- Mg<sub>3</sub>Ag<sub>2</sub>Au<sub>2</sub> [C2/m, no. 12]: DFT (r2SCAN) plasma energy 7.82 eV, RMS Fermi velocity 12.2 ×10⁵ m/s, resistivity–mean free path product (ρλ) 10.1 ×10⁻¹⁶ Ω m², lowest free-carrier plasma energy 7.52 eV, largest intraband plasma frequency 7.98 eV, ρλ product along the best axis 9.71 ×10⁻¹⁶ Ω m²
- SrZrSe<sub>3</sub> (strontium zirconium selenide) [Pnma, no. 62], electron carriers: r²SCAN + spin-orbit coupling (remark: The undoped crystal's own electrons and holes change the coefficient by 10 μV/K or more up to 10¹⁹ per cm³ at 600 K and up to 10¹⁹ at 900 K, and the second set's often at heavier doping and lower temperature too. Those values hang on the gap, and on giving electrons and holes the same relaxation time. r2SCAN usually makes a gap too narrow. HSE06 gives these bands a gap of 0.69 eV) 600 K Seebeck coefficient when doped to 1e+18 carriers per cubic centimeter -176 μV/K, 600 K Seebeck coefficient when doped to 1e+19 carriers per cubic centimeter -333 μV/K, 600 K Seebeck coefficient when doped to 1e+20 carriers per cubic centimeter -163 μV/K, 600 K Seebeck coefficient when doped to 1e+21 carriers per cubic centimeter -39 μV/K
- Y2Be2SiO7 [P-421m]: DFT (r2SCAN) n (E ⊥ c) 1.853, refractive index for light polarized along the c axis 1.816
- Ca<sub>4</sub>PdAgAu<sub>2</sub> [R-3m, no. 166]: DFT (r2SCAN) imaginary part of the interband dielectric function at 3 eV 5.1, imaginary part of the interband dielectric function at 5 eV 5.2
- ScSb<sub>2</sub> [Pnma, no. 62]: DFT (r2SCAN) imaginary part of the interband dielectric function at 3 eV 20, imaginary part of the interband dielectric function at 5 eV 8.6
- dry ice (carbon dioxide): HSE06+D3 theoretical minimum direct energy gap 8.63 eV, density 1.61 g/cc, decomposition energy ΔE<sub>d</sub> (compound minus competing phases) -207 meV per atom [measured: density 1.56 g/cm³ (solid, solid)]
- Mg2Mo3O8 [P63mc], Zr substituting for Mg (4-fold site), 1 in 4: DFT (r2SCAN) (remark: doubtful: this method may have relaxed the cell to another structure than the given one) theoretical width of the largest electronic gap close to E<sub>F</sub> 0.430 eV, theoretical ε(lowest unoccupied) − ε(highest occupied) 0.000 eV
- RbK2Sn2Cl7 [Imm2]: r²SCAN+rVV10 electric field gradient V<sub>zz</sub> at Rb 2.22 ×10²¹ V/m², η<sub>Q</sub>(Rb) 0.67, Rb quadrupolar coupling constant C<sub>Q</sub> (absolute value) 7.17 MHz, highest-frequency Rb NQR line 3.85 MHz, electric field gradient V<sub>zz</sub> at K 1.74 ×10²¹ V/m², η<sub>Q</sub>(K) 0.75
- Ba<sub>2</sub>YbRuO<sub>6</sub> [Fm-3m, no. 225]: DFT (r2SCAN) shear modulus G 87.8 GPa, modulus of elasticity 221 GPa, Poisson's ratio σ 0.26, density 7.51 g/cc, incompressibility K 151 GPa, elastic anisotropy index Aᵁ 0.18
- orthorhombic zinc germanium dinitride: vdW-DF2 V/N 12.5 A^3/atom [measured: volume 11.40 Å³/atom (diffraction)]
- CaMg4Sn3 [P4/mmm]: DFT (r2SCAN) bare intraband plasma frequency ħω_p 1.91 eV, lowest bare plasma energy over all polarisations 1.68 eV, lowest plasmon energy 12.20 eV, solar absorptivity of the opaque material 52 %, visible light transmittance of a 10 nm film 15 %, spectral extent of optical hyperbolicity 0.00 eV
- LiCoGeO<sub>4</sub> [Imma, no. 74]: r²SCAN+U shortest Ge–O bond length 1.87 angstrom, shortest Co–O bond length 1.92 angstrom, shortest Li–O bond length 1.92 angstrom
- Mg<sub>2</sub>ZnBN<sub>3</sub> [P6<sub>3</sub>/mmc, no. 194]: DFT (r2SCAN) ratio of bulk to shear moduli (K/G) 2.66, longitudinal sound velocity 7.39 km/s, v<sub>t</sub> 3.70 km/s, average sound velocity 4.15 km/s, Debye temperature 538 K, κ<sub>ph</sub>,min 1.6 W/mK
- Mo<sub>3</sub>Ge<sub>2</sub>Si<sub>4</sub> [I4/mmm, no. 139]: DFT (r2SCAN) heat of formation -0.33 eV per atom
- Ta<sub>2</sub>Ru<sub>3</sub>Ga [Cmmm, no. 65]: DFT (r2SCAN) Ta 5d partial density of states at the Fermi level per eV per Ta atom 0.61, Ru 4d partial density of states at the Fermi level per eV per Ru atom 0.64, Ga 4s partial density of states at the Fermi level per eV per Ga atom 0.064, Ga 4p partial density of states at the Fermi level per eV per Ga atom 0.076
- NdMg<sub>12</sub> [I4/mmm, no. 139]: DFT (r2SCAN) spectral extent of optical hyperbolicity 0.00 eV, absorptive part ε<sub>2</sub> of the interband dielectric function averaged from 800 to 2500 nm 59
- TlSnCl<sub>3</sub> (thallium trichlorostannate) [R-3, no. 148]: HSE06+BSE lowest direct exciton binding energy 0.744 eV, refractive index at 589 nm including excitonic effects 2.351
- TaMo<sub>10</sub> [C2/m, no. 12]: DFT (r2SCAN) bare intraband plasma frequency ħω_p 6.99 eV, lowest bare plasma energy over all polarisations 6.75 eV, lowest plasmon energy 11.12 eV, plasmonic quality factor −ε<sub>1</sub>/ε<sub>2</sub> at 633 nm 0.03, solar absorptivity of the opaque material 34 %, visible light transmittance of a 10 nm film 14 %
- MnCu5 [Cmmm]: AM05 magnetization M 0.65 μ_B/atom
- Ca2GeO4 [Pnma]: hybrid DFT (HSE06) theoretical band gap E<sub>g</sub> 5.46 eV
- Pb<sub>2</sub>Zn<sub>2</sub>SeTe<sub>3</sub> [P3m1, no. 156]: DFT (PBEsol) theoretical lowest direct bandgap 1.189 eV
- CsAg<sub>3</sub>S<sub>2</sub> [C2/m, no. 12]: DFT (r2SCAN) bulk elastic modulus 36 GPa
- SnAsI<sub>5</sub> [P-1, no. 2]: r²SCAN+rVV10 heat of formation -0.33 eV per atom
- ZnPbP2 [I-42d]: PBEsol0 theoretical band gap E<sub>g</sub> 1.02 eV